Computed values

TlCdI3 in Pnma, No. 62
functional: HSEsol
heat of formation: -0.69 eV/atom

BN in P-6m2, No. 187, nanosheet, 3L
functional: r²SCAN+rVV10
cleavage energy: 0.40 J/m2

Sm3Bi2Te3 in P6_3/mcm, No. 193
functional: PBE
average volume per atom: 31.5 Å^3/atom

VGaB2 in P3m1, No. 156
functional: r2SCAN
magnetic moment per atom: 0.00 Bohr magnetons per atom

YScIn in P3m1, No. 156, 2:2 superlattice
functional: SevenNet-0 (machine-learned potential)
incompressibility: 56 GPa

(001)-oriented rock-salt ScP surface in Fm-3m, No. 225, 13.3 Å slab
functional: PBE
workfunction: 4.40 eV

Fe2CoMn in Cmcm, No. 63
functional: PBEsol
computed electronic band gap: 0.00 eV

monoclinic MoO2 in P2_1/c, No. 14, wavelength: 633, thickness: 200
functional: PBEsol
minimum plasma energy over polarizations: 2.00 eV
ωp,mid/ωp,max (principal values): 0.98
reflectance R at λ = 633 nm: 39 %
localized surface plasmon resonance quality factor −ε1/ε2 at 633 nm: 0.07
L*: 56
a*: 17

C54 TiSi2, uniaxial strain ε = +0.75% along [010]
functional: PBE
D(E) averaged from about 0.2 eV below to about 0.2 eV above EF: 0.375 states/eV per atom
ΔE vs. the undeformed cell: 0.673 meV atom⁻¹
applied uniaxial stress (σ > 0 for tension): 2.220 GPa

ScTeBr in P21/m
functional: HSE06
computed direct band gap: 1.62 eV

LuTaO4 in I4_1/a, No. 88
functional: r2SCAN
average volume per atom: 11.8 Å^3/atom
expt.: LuTaO4 (P2/c): volume = 11.92 Å³/atom (diffraction)

α-GeTe in R3m, No. 160, -3% (0001) biaxial strain, out-of-plane dimension fixed
functional: PBEsol
wavenumber of the lowest-lying optical phonon at the Brillouin zone centre (negative if imaginary): 94.21 cm⁻¹